First-principles data

r²SCAN+rVV10 with HSE06 band edges run on cubic ScN(100)/cubic TiPtSn(100) heterostructure finished: VBM of the film relative to the substrate = 0.162 eV, CBM of the film relative to the substrate = -0.121 eV
r²SCAN+rVV10 run on Te-As-Si glass (32 at.% As and 25 at.% Si, balance Te) (remark: a learned potential made the glass) finished: high-frequency dielectric constant ε_∞ = 11.3, total static dielectric constant = 15.4
DFT-r2SCAN run on Al₂KO₆P (C2/c, No. 15) finished: electron DOS effective mass = 0.48 m_e, effective density of states at the conduction band edge at 300 K = 8.4e+18 cm⁻³, energy separation between the two lowest conduction bands = 2.24 eV, effective mass (holes) = 7.3 m_e, m_dh* = 6.5 m_e, valence band effective density of states N_v at 300 K = 4.1e+20 cm⁻³
DFT-PBEsol run on AuInLa₄ (P4/mmm, No. 123) finished: modulus of elasticity in shear = 20 GPa, modulus of elasticity = 52 GPa
Meep, on r²SCAN run on CrS₆Ti₃ (R-3, No. 148) finished: ER of the wire-grid polarizer (WGP) at 365 nm = 15.8 dB, WGP transmittance at 365 nm = 70 %
DFT-HSE06 run on AsF3 (Pna21) finished: calculated energy band gap = 6.71 eV
DFT-r2SCAN run on O₈Sb₃Ta (P1, No. 1) finished: energy above the convex hull = 1 meV per atom, cohesive energy (E_coh) = 5.15 eV atom⁻¹, density ρ = 7.01 g/cm³, formation enthalpy with spin-orbit coupling = -1.948 eV atom⁻¹
DFT-r2SCAN run on Ir₃Mn (P6₃/mmc, No. 194) finished: density of states at the Fermi level with spin-orbit coupling = 0.92 per eV per atom, cohesive energy per atom with spin-orbit coupling (SOC) = 5.80 eV atom⁻¹
r²SCAN+rVV10 run on Ga2Te5 (C2/m) finished: m*_e (∥ layers) = 0.58 m_e, electron DOS effective mass = 0.93 m_e, effective density of states at the conduction band edge at 300 K = 2.3e+19 cm⁻³, energy separation between the two lowest conduction bands = 0.78 eV, effective mass (holes) = 0.36 m_e, in-plane hole effective mass = 0.31 m_e
DFT-r2SCAN run on stannite CdCu₂SnTe₄, +1.6% [001] uniaxial strain (remark: without LO-TO splitting) finished: highest Γ-point phonon frequency = 186 cm⁻¹; vs experiment: unstrained CdCu2SnTe4 (I-42m): highest zone-centre phonon = 196 cm⁻¹ (powder, Raman)
r²SCAN+rVV10 with HSE06 band edges run on P4/nmm WO3(001) on I-42m Cu2CdSnS4(001) finished: VBM of the film relative to the substrate = -2.28 eV, CBM of the film relative to the substrate = -1.68 eV
DFT-r2SCAN run on As₃Sn (Pmm2, No. 25) finished: principal EFG component V_zz at the Sn site = 6.45 ×10²¹ V/m², electric field gradient asymmetry η at the tin nucleus = 0.05